Computed values

Formula & Space group & Functional & Mean linear expansion coefficient α at room temperature [ppm/°C] & Grüneisen γ(300 K) & Constant-pressure heat capacity (Cp) at room temperature [J/(mol K)] & Third-law entropy at 298.15 K [J/(mol K)] & expt. \\
\hline
CuPt & P4/mmm & GGA-PBEsol & 10.21 & 2.245 & 49.82 & 73.42 & - \\
B1 BaS & - & PET-OMAD-S (machine-learned potential) & 12.92 & 1.364 & 48.92 & 80.76 & linear thermal expansion coefficient = 12 10⁻⁶/K (cubic, 298 to 1273 K), heat capacity = 49.4 J/(mol K) (298.15 K, evaluated compilation), standard entropy = 78.2 J/(mol K) (cubic, 298 K) \\
In$_4$SbAs$_3$ & P-43m & GGA-PBEsol & 5.295 & 0.615 & 191.84 & 325.12 & - \\
HfTa3B8 & P6/mmm & GGA-PBEsol & 5.915 & 1.823 & 199.1 & 183.8 & - \\